At the DFT-r2SCAN level, Sc2Al (P63/mmc) shows a volumetric mass density of 3.04 g/cm^3, a formation energy ΔE_cp relative to the most competing phases of -22 meV per atom, a crystal binding energy relative to isolated atoms of 4.26 eV/atom and a N(E_F) of 0.90 per eV per atom.
At the DFT (LDA) level, rock-salt LaSb (Fm-3m) shows a volume per atom of 33.0 Å³ per atom. Experiment gives LaSb (Fm-3m) a volume of 33.93 Å³/atom (diffraction).
According to DFT-r2SCAN, SnSi3C4 (P-43m) (uniaxial strain ε = -2.4% along [111]) has a static k value of 10.9.
At the DD-r2SCANH with spin-orbit coupling level, monoclinic Lu2O3 (C2/m) shows a difference between the lowest direct and fundamental band gaps (E_dir − E_g) in DD-r2SCANH of 0.03 eV.